Computed values

triclinic CaGe2O5, -1.5% (001) biaxial strain | PET-OMat-S (machine-learned potential) | volume 11.6 Å³ per atom; vs experimental value: unstrained CaGe2O5 (P-1): volume = 11.35 Å³/atom (diffraction)
rhombohedral LaCo2Zn (space group R3m) | r²SCAN | nearest neighbours (Co–Co) 2.36 Å | nearest neighbours (Co–Zn) 2.48 Å | nearest neighbours (La–Zn) 3.05 Å
WSeTe on WSe2 | r2SCAN+rVV10 | binding energy 17.67 meV/Å² | spacing 3.754 Å | interface dipole -0.061 eV
spinel mercury chromium selenide | OFR2 | theoretical band gap 0.00 eV; vs experimental value: band gap = 0.27 eV (4.2 K, optical absorption edge at liquid helium temperature)